Na on Ca's site next to interstitial F in CaF2 (Fm-3m) was studied in HSE06 (remark: the host may rearrange around F_i(+1)), where its binding energy Eb (Fermi level at the host's own trapped hole's level, positive if bound) equals 0.24 eV.

CdGaAlSSe3 (#1) (-1% biaxial strain in the (001) plane) was studied in PBEsol, where its lowest Γ-point phonon frequency excluding acoustic modes (imaginary reported as negative) equals 64.40 cm⁻¹.

CsAuSe (#63) was studied in HSE06, where its ΔEf equals -0.9 eV per atom.

Within r2SCAN+rVV10, a-Si0.3N0.14O0.1H0.46 (1.978 g/cm3) (remark: a learned potential made the glass) is found to have a Cahill-Pohl minimum thermal conductivity at room temperature of 1.1 W m⁻¹ K⁻¹, a Cahill-Pohl minimum thermal conductivity at high temperature of 1.3 W m⁻¹ K⁻¹, a longitudinal wave velocity of 5.57 km/s and a transverse sound velocity of 2.95 km/s.

Na2Pb3ThSe6 (#12) was studied in r2SCAN+rVV10 shifted to the HSE06 gap, where its refractive index at 589 nm for light polarized along b equals 3.18, its na(589 nm) equals 3.18 and its refractive index at 589 nm normal to the ab plane equals 3.36.

CsTiCl3 (#12) was studied in r2SCAN+U+rVV10, where its mean on-site force constant Φii of Cs equals 23 N/m, its mean on-site force constant Φii of Ti equals 141 N/m and its mean on-site force constant Φii of Cl equals 65 N/m.

Tl2CoNp3O12 (#12) was studied in r2SCAN shifted to the HSE06 gap, where its computed offset of the absorption onset above the band gap equals 0.06 eV, its energy at which direct absorption first reaches 10 per micrometre equals 3.94 eV, its 589 nm absorption coefficient due to k-conserving transitions equals 0.00 per μm and its ideal solar cell efficiency η (thickness L = 0.5 μm, direct absorption) equals 4.3 %.

Within HSE06, Tl2AgPdCl6 (#87) is found to have a computed energy gap for one spin direction of 1.62 eV.

ordered Cs0.5Rb0.5NaCdO2 (#5) (+2.4% biaxial strain in the (001) plane) was studied in HSE06, where its computed minimum direct energy gap equals 2.593 eV.

CaRh2Sn2 (#139) was studied in r²SCAN, where its ωp equals 4.10 eV, its r.m.s. Fermi speed equals 6.49 ×10⁵ m/s, its electrical resistivity times electron MFP equals 19.8 ×10⁻¹⁶ Ω m², its minimum plasma frequency equals 3.61 eV, its maximum plasma frequency equals 4.94 eV and its product of resistivity and electron mean free path along the most favourable axis equals 15.6 ×10⁻¹⁶ Ω m².

Ba3Sc2Bi4 (#12) was studied in r2SCAN+rVV10, where its bulk modulus B equals 28 GPa.

InP (#216) was studied in r²SCAN (remark: a coarse k-mesh leaves it low), where its dielectric constant ε(∞) equals 9.2. In the lab, it shows an electronic permittivity of 9.55 (zincblende).

hexagonal MoS2(0001) grown on SbI3(01-12) was studied in r2SCAN+rVV10 with HSE06 band edges, where its Ev(MoS2) - Ev(SbI3) equals 0.506 eV and its Ec(MoS2) - Ec(SbI3) equals -0.237 eV.

SrIr2Sn2 (#139) was studied in r²SCAN, where its volume-normalized absorption cross section of a small nanosphere in water (400–700 nm) equals 21 μm²/μm³ and its volume-normalized absorption cross section of a small nanosphere in water (700–1350 nm) equals 7.8 μm²/μm³.

Within r2SCAN+rVV10 shifted to the HSE06 gap, Tl4Pm3HoS8 (#166) is found to have a static refractive index n(0) of 2.59, an electronic part of the relative permittivity (εel) of 6.69, an index of refraction at 589 nm of 2.77, a long-wavelength birefringence of 0.049, a Δn(589 nm) of 0.064 and an energy at which direct absorption first reaches 1 per micrometre of 3.03 eV.

Within r²SCAN, a-AlBSiOxNy (Al:B:Si = 57:29:14, O:N = 64:36) (remark: a learned potential made the glass) is found to have a total dielectric constant (electronic + ionic) of 7.400.

A F-for-Te substitution (F_{Te}) in ordered Mg0.4Cd0.2Zn0.4Te (#119) (site 4f at 0 0.5 0.65, in the growth that favours it most) was studied in r2SCAN+rVV10 with HSE06 band edges, where its energy of defect formation with the Fermi level at the gap centre equals 1.60 eV.

Within r²SCAN, BiCuO2 (#194) is found to have a bulk modulus B of 109 GPa.

Within PBEsol, HfCoZn (#63) (+1.5% uniaxial strain along [100], other dimensions held) is found to have a lowest Γ-point phonon frequency excluding acoustic modes (imaginary reported as negative) of 116.1 cm⁻¹.

A Nb-for-Ta substitution (Nb_{Ta}) (site 2 of 2) in 6R-TaS2 (25% Nb) was studied in PBEsol+DMFT, where its largest persistent d-electron local moment in the paramagnet equals 0.252 μ_B and its largest unscreened (instantaneous) d-shell local moment equals 1.696 μ_B.

Within r²SCAN, YNbO4 (I41/amd) is found to have a volumetric mass density of 4.67 g cm⁻³, a formation energy ΔEcp relative to the most competing phases of 121 meV per atom and a cohesion energy of 6.99 eV per atom. In experiments on YNbO4 (β-fergusonite, C2/c), the density is 5.57 g/cm³ (calculated from cell).

Within PET-OMAD-S (machine-learned potential), SiC (P3m1) (-1.5% biaxial strain in the (11-20) plane) is found to have a volume of 10 Å^3/atom. When unstrained SiC (R3m) is measured, the volume is 10.34 Å³/atom (diffraction).

HfZr4C4 (#13) was studied in r²SCAN, where its volume equals 14 Å^3/atom.

Within r²SCAN, Pt2NiIn (I4/mmm) is found to have a bare conduction-electron plasma energy Ep of 5.75 eV, a plasmonic figure of merit −ε′/ε″ at 633 nm of 0.12, a solar energy absorption of an opaque layer of 38 %, a T_lum (film thickness 10 nm) of 20 % and an avg. Im ε_inter for λ from 800 to 2500 nm of 27.